## cubic BAs (F-43m)
HSE06 results
atomic volume: 14 A^3/atom
experiment: volume 13.63 Å³/atom (diffraction)

## Ta (Im-3m)
LDA results
net magnetic moment μ: 0.0 μB per atom